orthorhombic caesium lead bromide in Pnma, under uniaxial strain of -0.8% in the [001] direction by DFT (LDA) -> volume 34.1 Å³/atom; vs measured: unstrained CsPbBr3 (Pnma): volume = 39.66 Å³/atom (293 K, diffraction)
Al₄In₂Y₃ in C2/m by DFT-r2SCAN -> unscreened plasma energy of free electrons 3.78 eV, least unscreened plasma energy over polarisations 3.47 eV, lowest plasmon 13.83 eV, sunlight absorbed by an opaque piece 44 %, daylight through a 10 nm film 20 %, width of hyperbolic range 0.00 eV
beta-magnesium molybdate, under uniaxial strain of +3% in the [100] direction by DFT-HSE06 -> lattice constant a 10.60 Å, lattice constant b 9.190 Å, lattice constant c 6.996 Å, density 3.756 g/cm³, mean distance to the nearest neighbour 1.802 Å, shortest distance from Mo to its first shell of neighbours 1.726 Å
AuScZr₂ in Immm by DFT-r2SCAN -> states at Fermi level with spin-orbit coupling 0.64 per eV per atom
strontium hafnium sulfide (SrHfS₃) in R3c by DFT-r2SCAN -> field gradient Vzz (Sr) 4.38 ×10²¹ V/m², field gradient's asymmetry (Sr) 0.00, quadrupole coupling size (Sr) 32.3 MHz, highest NQR line (Sr) 5.38 MHz, field gradient Vzz (Hf) 2.90 ×10²¹ V/m², field gradient's asymmetry (Hf) 0.00
AlTe₃Y in Ama2 by r²SCAN+rVV10 -> electron mass within layers 0.33 m_e, electron density of states mass 1.0 m_e, effective density of conduction states at 300 K 2.6e+19 per cm³, distance to the next conduction band 0.14 eV, hole mass 0.47 m_e, hole mass within layers 0.33 m_e
CrLa₂O₆Zn in P1̄ by r²SCAN+U -> elastic constant (C45) 20.5 GPa, elastic constant (C46) 2.1 GPa, elastic constant (C56) -1.4 GPa
NNbTiZr₂ in P4/mmm by DFT-r2SCAN -> elastic constant (C11) 266 GPa, elastic constant (C12) 102 GPa, elastic constant (C13) 113 GPa, elastic constant (C33) 289 GPa, elastic constant (C44) 94.0 GPa, elastic constant (C66) 80.9 GPa
FeNi₁₅V₄ in P4/mmm by DFT-r2SCAN -> electrons per atom (filled shells, V 3d) 3.9, band centre from the Fermi level (filled shells, V 3d) -2.80 eV, electrons per atom (filled shells, Fe 3d) 6.5, band centre from the Fermi level (filled shells, Fe 3d) -4.04 eV, electrons per atom (filled shells, Ni 3d) 8.8, band centre from the Fermi level (filled shells, Ni 3d) -2.50 eV
lanthanum metal (La) in P6/mmm by DFT-r2SCAN -> states at the Fermi level per eV per atom of its element (La 5d) 1.17, states at the Fermi level per eV per atom of its element (La 4f) 0.11
tripotassium orthovanadate (K₃VO₄) in Pnma, (0 1 1) surface plane by r²SCAN+U -> surface energy 0.32 J/m2
Cs2RbTlO3 in C2/m by r²SCAN+rVV10 -> mean electron mass 0.50 m_e